Sr2CuO2F2 in I4/mmm by WC (remark: without LO-TO splitting) → highest zone-center phonon 488 cm⁻¹
Sr4NiRe2O12 in R-3m by r2SCAN+U (remark: has imaginary modes; without LO-TO splitting) → highest zone-center phonon 867 cm⁻¹
3R-niobium disulphide, -0.5% (0001) biaxial strain by r2SCAN+D3(BJ) (remark: without LO-TO splitting) → highest zone-center phonon 393 cm⁻¹; vs experimental value: unstrained NbS2 (3-layer polytype, R3m): highest zone-centre phonon = 450 cm⁻¹ (Raman spectroscopy)
EuOH in R-3m, -1.5% biaxial strain in the (0001) plane by PBEsol (remark: without LO-TO splitting) → highest zone-center phonon 940 cm⁻¹
As₃B₄N in Pmm2 by r²SCAN (remark: without LO-TO splitting) → highest zone-center phonon 871 cm⁻¹
NbRuAl in Cmcm by MACE-MPA-0 (machine-learned potential) (remark: without LO-TO splitting) → highest zone-center phonon 421 cm⁻¹
MgMn₂O₆W in P2₁/c by r2SCAN+U (remark: without LO-TO splitting) → highest zone-center phonon 811 cm⁻¹
Heusler Pd₂SnTi in Fm3̄m by r²SCAN (remark: has imaginary modes; without LO-TO splitting) → highest zone-center phonon 180 cm⁻¹
ordered Mg₀.₅Cd₀.₅O in R3̄m by r²SCAN (remark: without LO-TO splitting) → highest zone-center phonon 517 cm⁻¹
BaZrF6 in Cmme, +1.5% biaxial strain in the (001) plane by r²SCAN (remark: without LO-TO splitting) → highest zone-center phonon 552 cm⁻¹
InGa3Te3Se in P3m1, +1.5% biaxial strain in the (0001) plane, other dimensions held by rVV10 (remark: without LO-TO splitting) → highest zone-center phonon 259 cm⁻¹
kosmochlor (CrNaO₆Si₂) by r2SCAN+U (remark: without LO-TO splitting) → highest zone-center phonon 1059 cm⁻¹; vs experimental value: highest zone-centre phonon = 1055 cm⁻¹ (powder, 295 K, Raman scattering)
AlIn₅Sb₆ in P4̄m2 by PBEsol (remark: without LO-TO splitting) → highest zone-center phonon 298 cm⁻¹
ordered BaTe₀.₇₅S₀.₂₅ in Pmmm by r2SCAN+rVV10 (remark: without LO-TO splitting) → highest zone-center phonon 167 cm⁻¹
CdCuOS in P4/nmm, (100) plane strained biaxially by +1.5%, remaining dimensions unchanged by SevenNet-0 (machine-learned potential) (remark: without LO-TO splitting) → highest zone-center phonon 511 cm⁻¹
CuGe₂PdSc in I4̄m2 by HSE03 (remark: without LO-TO splitting) → highest zone-center phonon 303 cm⁻¹